First-principles data

| Crystal | Symmetry | System | observed | Method | Remark | Calculated electronic band gap [eV] |
|---|---|---|---|---|---|---|
| Na2LaAcTe4 | P2/m | - | - | HSE | - | 2.10 |
| CsRb2AsO4 | I-42m | - | - | GGA-PBEsol | - | 3.26 |
| Ta2NbTiN4 | Pmm2 | keeping the Ta2NbVN4 lattice | - | HSE | - | 0.00 |
| Ni3Au2In2 | R-3m | - | - | r²SCAN | - | 0.00 |
| BiPtAlSe4 | P21/m | - | - | r2SCAN+rVV10 | - | 0.58 |
| Ba2AuAl | R3m | - | - | r2SCAN+rVV10 | - | 0.00 |
| RaAgSF | P4/nmm | - | - | LDA | - | 1.01 |
| Ca4N2HBr | R-3m | - | - | DD-r2SCANH | - | 3.80 |
| TiNiCo2 | P4/mmm | at 2.5 GPa | - | AM05 | - | 0.00 |
| GaAlO3 | R32 | - | GaAlO3 (alloy, R-3c): band gap 6.45 eV (film, XPS energy-loss onset) | GW (G₀W₀@r2SCAN) | - | 7.06 |
| NaGaAl2As2Se2 | P-4m2 | - | - | r²SCAN | - | 1.78 |
| SbNO | I212121 | - | - | HSE | - | 2.60 |
| Rh3PtAl4 | Pmmm | under 6 GPa pressure | - | PBEsol+DMFT | - | 0.00 |
| YNbSi | P4/nmm | - | - | GGA-PBEsol | - | 0.00 |
| palmierite-type Ba3V2O8 | - | +1.5% [1-100] uniaxial strain | unstrained Ba3V2O8 (rhombohedral, R-3m): optical gap 4.0 eV (fundamental absorption boundary, optical absorption) | vdW-DF | - | 3.80 |
| PrPd2Au4 | I4/mmm | - | - | r²SCAN | 4f levels left out | 0.00 |